{"formula": "Rb3Ag3Sn14Sb6", "sg": "Pm-3", "case": "element: Rb", "xc": "r2SCAN+rVV10, harmonic", "ω_upper/ω_lower of the lowest phonon gap (r2SCAN, 1 if none)": 1, "zero-point energy (r2SCAN) [meV atom⁻¹]": 18.8, "r²SCAN-calculated S_vib at 298 K [J/(mol K)]": 1243, "Rb phonon band center from r2SCAN [cm-1]": 42, "mean force constant of Rb (r2SCAN) [N/m]": 10, "square root of the one-axis MSD of rubidium atoms at 0 K calculated with the r²SCAN functional [Å]": 0.0718}
{"formula": "tetragonal BaBiCs", "sg": "P4/nmm, no. 129", "case": "element: Cs", "xc": "r2SCAN+rVV10, harmonic", "ω_upper/ω_lower of the lowest phonon gap (r2SCAN, 1 if none)": 1, "zero-point energy (r2SCAN) [meV atom⁻¹]": 10.5, "r²SCAN-calculated S_vib at 298 K [J/(mol K)]": 183.3, "r²SCAN-calculated harmonic lattice heat capacity Cv at 298 K [J/(mol K)]": 74.4, "Cs phonon band center from r2SCAN [cm-1]": 38, "RMS displacement of Cs along one axis at 298 K (r2SCAN+rVV10) [Å]": 0.260}
{"formula": "AlI2Br", "sg": "C2/m", "xc": "r2SCAN+rVV10, harmonic", "ω_upper/ω_lower of the lowest phonon gap (r2SCAN, 1 if none)": 1.25, "zero-point energy (r2SCAN) [meV atom⁻¹]": 25.8, "r²SCAN-calculated S_vib at 298 K [J/(mol K)]": 189.6, "r²SCAN-calculated harmonic lattice heat capacity Cv at 298 K [J/(mol K)]": 93.6}
{"formula": "monoclinic Cl₄Zr", "sg": "C2/m, no. 12", "xc": "r2SCAN+D4, harmonic", "ω_upper/ω_lower of the lowest phonon gap (r2SCAN, 1 if none)": 1.14, "zero-point energy (r2SCAN) [meV atom⁻¹]": 34.5, "r²SCAN-calculated S_vib at 298 K [J/(mol K)]": 166.5, "lab value": "Cl4Zr (P2/c): standard entropy 186.3 J/(mol K) (298 K)"}
{"formula": "monoclinic H₂O₃Ti", "sg": "Cm, no. 8", "xc": "r2SCAN+rVV10, harmonic", "ω_upper/ω_lower of the lowest phonon gap (r2SCAN, 1 if none)": 1.07, "zero-point energy (r2SCAN) [meV atom⁻¹]": 149.1, "r²SCAN-calculated S_vib at 298 K [J/(mol K)]": 77.4}
{"formula": "LiCrF4", "sg": "Cmmm", "xc": "harmonic phonons (r2SCAN, with PBE+U's Born charges)", "ω_upper/ω_lower of the lowest phonon gap (r2SCAN, 1 if none)": 1, "zero-point energy (r2SCAN) [meV atom⁻¹]": 61.5, "r²SCAN-calculated S_vib at 298 K [J/(mol K)]": 116.4, "r²SCAN-calculated harmonic lattice heat capacity Cv at 298 K [J/(mol K)]": 118.8}
{"formula": "tetragonal Ag₂Br₃ClNa₂", "sg": "P4/mmm, no. 123", "xc": "r2SCAN, harmonic", "ω_upper/ω_lower of the lowest phonon gap (r2SCAN, 1 if none)": 1, "zero-point energy (r2SCAN) [meV atom⁻¹]": 18.7, "r²SCAN-calculated S_vib at 298 K [J/(mol K)]": 376.8}
{"formula": "cubic Cl₆CuInRb₂", "sg": "Fm3̄m, no. 225", "xc": "r2SCAN+rVV10, harmonic", "ω_upper/ω_lower of the lowest phonon gap (r2SCAN, 1 if none)": 1.06, "zero-point energy (r2SCAN) [meV atom⁻¹]": 22.1, "r²SCAN-calculated S_vib at 298 K [J/(mol K)]": 434}
{"formula": "cubic OsScTcW", "sg": "F4̄3m, no. 216", "xc": "r2SCAN, harmonic", "ω_upper/ω_lower of the lowest phonon gap (r2SCAN, 1 if none)": 1.1, "zero-point energy (r2SCAN) [meV atom⁻¹]": 36.3, "r²SCAN-calculated S_vib at 298 K [J/(mol K)]": 117.2}
{"formula": "Heusler Rh2CuSn", "sg": "Fm-3m", "case": "element: Sn", "xc": "r2SCAN, harmonic", "ω_upper/ω_lower of the lowest phonon gap (r2SCAN, 1 if none)": 1, "zero-point energy (r2SCAN) [meV atom⁻¹]": 29.3, "r²SCAN-calculated S_vib at 298 K [J/(mol K)]": 135.6, "Sn phonon band center from r2SCAN [cm-1]": 161, "mean force constant of Sn (r2SCAN) [N/m]": 204, "square root of the one-axis MSD of tin atoms at 0 K calculated with the r²SCAN functional [Å]": 0.0327}
{"formula": "trigonal AlLiO₂", "sg": "P3̄m1, no. 164", "xc": "r2SCAN, harmonic", "ω_upper/ω_lower of the lowest phonon gap (r2SCAN, 1 if none)": 1, "zero-point energy (r2SCAN) [meV atom⁻¹]": 84.8, "r²SCAN-calculated S_vib at 298 K [J/(mol K)]": 47.2, "lab value": "AlLiO2 (phase not stated): standard entropy 53.35 J/(mol K) (298 K)"}
{"formula": "tetragonal CdTe₂Zn", "sg": "P4̄m2, no. 115", "case": "element: Te", "xc": "r2SCAN, harmonic", "ω_upper/ω_lower of the lowest phonon gap (r2SCAN, 1 if none)": 1, "zero-point energy (r2SCAN) [meV atom⁻¹]": 20.7, "r²SCAN-calculated S_vib at 298 K [J/(mol K)]": 177.6, "r²SCAN-calculated harmonic lattice heat capacity Cv at 298 K [J/(mol K)]": 96.8, "Te phonon band center from r2SCAN [cm-1]": 110, "square root of the one-axis MSD of tellurium atoms at 298 K calculated with the r²SCAN functional [Å]": 0.115}
{"formula": "orthorhombic H₂MgO₂", "sg": "Pmn2₁, no. 31", "xc": "r2SCAN+D3, harmonic", "ω_upper/ω_lower of the lowest phonon gap (r2SCAN, 1 if none)": 3.47, "zero-point energy (r2SCAN) [meV atom⁻¹]": 168.8, "r²SCAN-calculated S_vib at 298 K [J/(mol K)]": 59.0, "lab value": "H2MgO2 (P-3m1): standard entropy 63.2 J/(mol K) (298.15 K, evaluated compilation)"}
{"formula": "CsBaMg3P3", "sg": "P4/nmm", "case": "element: Ba", "xc": "r2SCAN+rVV10, harmonic", "ω_upper/ω_lower of the lowest phonon gap (r2SCAN, 1 if none)": 1, "zero-point energy (r2SCAN) [meV atom⁻¹]": 37.0, "r²SCAN-calculated S_vib at 298 K [J/(mol K)]": 256.0, "Ba phonon band center from r2SCAN [cm-1]": 61, "mean force constant of Ba (r2SCAN) [N/m]": 36}
{"formula": "Cs2Te", "sg": "Fm-3m", "xc": "r2SCAN+rVV10, harmonic", "ω_upper/ω_lower of the lowest phonon gap (r2SCAN, 1 if none)": 1.12, "zero-point energy (r2SCAN) [meV atom⁻¹]": 10.2, "r²SCAN-calculated S_vib at 298 K [J/(mol K)]": 180.9}
{"formula": "CsCl-type TeTh", "xc": "r2SCAN+rVV10, harmonic", "ω_upper/ω_lower of the lowest phonon gap (r2SCAN, 1 if none)": 1, "zero-point energy (r2SCAN) [meV atom⁻¹]": 18.9, "r²SCAN-calculated S_vib at 298 K [J/(mol K)]": 87.4}
{"formula": "hexagonal KLiO", "sg": "P6₃/mmc, no. 194", "xc": "r2SCAN, harmonic", "ω_upper/ω_lower of the lowest phonon gap (r2SCAN, 1 if none)": 1.05, "zero-point energy (r2SCAN) [meV atom⁻¹]": 52.2, "r²SCAN-calculated S_vib at 298 K [J/(mol K)]": 71.1}
{"formula": "Rb3Cl2", "sg": "R-3m", "xc": "r2SCAN+rVV10, harmonic", "ω_upper/ω_lower of the lowest phonon gap (r2SCAN, 1 if none)": 1.2, "zero-point energy (r2SCAN) [meV atom⁻¹]": 15.2, "r²SCAN-calculated S_vib at 298 K [J/(mol K)]": 256.0, "r²SCAN-calculated harmonic lattice heat capacity Cv at 298 K [J/(mol K)]": 123.0}
{"formula": "trigonal Be₅N₄Zn", "sg": "P3m1, no. 156", "xc": "r2SCAN, harmonic", "ω_upper/ω_lower of the lowest phonon gap (r2SCAN, 1 if none)": 1, "zero-point energy (r2SCAN) [meV atom⁻¹]": 103.6, "r²SCAN-calculated S_vib at 298 K [J/(mol K)]": 102}
{"formula": "cubic ReO3", "sg": "Pm-3m", "case": "at: M", "xc": "r2SCAN, harmonic", "ω_upper/ω_lower of the lowest phonon gap (r2SCAN, 1 if none)": 1.25, "zero-point energy (r2SCAN) [meV atom⁻¹]": 77.7, "r²SCAN-calculated S_vib at 298 K [J/(mol K)]": 65.6, "ω_min(M) (r²SCAN, negative if imaginary) [cm-1]": 48, "lab value": "standard entropy 69.3 J/(mol K) (298 K)"}
{"formula": "rhombohedral BiNaTe₂", "sg": "R3̄m, no. 166", "case": "element: Na", "xc": "r2SCAN, harmonic", "ω_upper/ω_lower of the lowest phonon gap (r2SCAN, 1 if none)": 1, "zero-point energy (r2SCAN) [meV atom⁻¹]": 16.5, "r²SCAN-calculated S_vib at 298 K [J/(mol K)]": 194.4, "Na phonon band center from r2SCAN [cm-1]": 120, "mean force constant of Na (r2SCAN) [N/m]": 20, "square root of the one-axis MSD of sodium atoms at 0 K calculated with the r²SCAN functional [Å]": 0.0808}
{"formula": "AcP", "sg": "Fm-3m", "xc": "r2SCAN+rVV10, harmonic", "ω_upper/ω_lower of the lowest phonon gap (r2SCAN, 1 if none)": 1.11, "zero-point energy (r2SCAN) [meV atom⁻¹]": 27.2, "r²SCAN-calculated S_vib at 298 K [J/(mol K)]": 75.4}
{"formula": "triclinic F₃Mo₇Rb₃S₁₄", "sg": "P1̄, no. 2", "xc": "r2SCAN+rVV10, harmonic", "ω_upper/ω_lower of the lowest phonon gap (r2SCAN, 1 if none)": 1.15, "zero-point energy (r2SCAN) [meV atom⁻¹]": 47.8, "r²SCAN-calculated S_vib at 298 K [J/(mol K)]": 697}
{"formula": "rhombohedral O₁₅Te₃W₂", "sg": "R3̄c, no. 167", "case": "element: Te", "xc": "r2SCAN, harmonic", "ω_upper/ω_lower of the lowest phonon gap (r2SCAN, 1 if none)": 1.21, "zero-point energy (r2SCAN) [meV atom⁻¹]": 76.6, "r²SCAN-calculated S_vib at 298 K [J/(mol K)]": 332, "Te phonon band center from r2SCAN [cm-1]": 261, "mean force constant of Te (r2SCAN) [N/m]": 688, "square root of the one-axis MSD of tellurium atoms at 0 K calculated with the r²SCAN functional [Å]": 0.0267}
{"formula": "RbBaBi", "sg": "Pnma", "case": "element: Ba", "xc": "r2SCAN, harmonic", "ω_upper/ω_lower of the lowest phonon gap (r2SCAN, 1 if none)": 1, "zero-point energy (r2SCAN) [meV atom⁻¹]": 11.6, "r²SCAN-calculated S_vib at 298 K [J/(mol K)]": 171.9, "Ba phonon band center from r2SCAN [cm-1]": 75, "mean force constant of Ba (r2SCAN) [N/m]": 51, "square root of the one-axis MSD of barium atoms at 0 K calculated with the r²SCAN functional [Å]": 0.0457}
{"formula": "monoclinic GeOsSe", "sg": "P2₁/c, no. 14", "case": "element: Ge", "xc": "r2SCAN+rVV10, harmonic", "ω_upper/ω_lower of the lowest phonon gap (r2SCAN, 1 if none)": 1, "zero-point energy (r2SCAN) [meV atom⁻¹]": 35.3, "r²SCAN-calculated S_vib at 298 K [J/(mol K)]": 89.1, "Ge phonon band center from r2SCAN [cm-1]": 205, "mean force constant of Ge (r2SCAN) [N/m]": 198, "square root of the one-axis MSD of germanium atoms at 0 K calculated with the r²SCAN functional [Å]": 0.0361}
{"formula": "tetragonal CrF₃Tl", "sg": "I4/mcm, no. 140", "xc": "harmonic phonons (r2SCAN, with PBE+U+D3's Born charges)", "ω_upper/ω_lower of the lowest phonon gap (r2SCAN, 1 if none)": 1.09, "zero-point energy (r2SCAN) [meV atom⁻¹]": 35.5, "r²SCAN-calculated S_vib at 298 K [J/(mol K)]": 181.0, "r²SCAN-calculated harmonic lattice heat capacity Cv at 298 K [J/(mol K)]": 113.0}
{"formula": "Ta2O3Cl4", "sg": "C2/m", "xc": "r2SCAN+D4, harmonic", "ω_upper/ω_lower of the lowest phonon gap (r2SCAN, 1 if none)": 1.14, "zero-point energy (r2SCAN) [meV atom⁻¹]": 49.5, "r²SCAN-calculated S_vib at 298 K [J/(mol K)]": 260.1}
{"formula": "2H delafossite AlCuO₂", "xc": "r2SCAN, harmonic", "ω_upper/ω_lower of the lowest phonon gap (r2SCAN, 1 if none)": 1, "zero-point energy (r2SCAN) [meV atom⁻¹]": 78.1, "r²SCAN-calculated S_vib at 298 K [J/(mol K)]": 64.4, "lab value": "AlCuO2 (R-3m): standard entropy 16 cal/(mol K) (298 K)"}
{"formula": "LaIr2Ge2", "sg": "I4/mmm", "case": "element: Ge", "xc": "r2SCAN, harmonic", "ω_upper/ω_lower of the lowest phonon gap (r2SCAN, 1 if none)": 1.44, "zero-point energy (r2SCAN) [meV atom⁻¹]": 28.3, "r²SCAN-calculated S_vib at 298 K [J/(mol K)]": 179.0, "Ge phonon band center from r2SCAN [cm-1]": 202, "mean force constant of Ge (r2SCAN) [N/m]": 188, "square root of the one-axis MSD of germanium atoms at 0 K calculated with the r²SCAN functional [Å]": 0.0367}
{"formula": "monoclinic BeGe₂N₄Zn", "sg": "Pc, no. 7", "case": "element: Ge", "xc": "r2SCAN+rVV10, harmonic", "ω_upper/ω_lower of the lowest phonon gap (r2SCAN, 1 if none)": 1.37, "zero-point energy (r2SCAN) [meV atom⁻¹]": 88.9, "r²SCAN-calculated S_vib at 298 K [J/(mol K)]": 107.2, "Ge phonon band center from r2SCAN [cm-1]": 287, "mean force constant of Ge (r2SCAN) [N/m]": 464}
{"formula": "rhombohedral O₆TeW", "sg": "R3̄, no. 148", "case": "element: Te", "xc": "r2SCAN, harmonic", "ω_upper/ω_lower of the lowest phonon gap (r2SCAN, 1 if none)": 1.2, "zero-point energy (r2SCAN) [meV atom⁻¹]": 76.1, "r²SCAN-calculated S_vib at 298 K [J/(mol K)]": 135.2, "Te phonon band center from r2SCAN [cm-1]": 263, "mean force constant of Te (r2SCAN) [N/m]": 696, "square root of the one-axis MSD of tellurium atoms at 0 K calculated with the r²SCAN functional [Å]": 0.0267}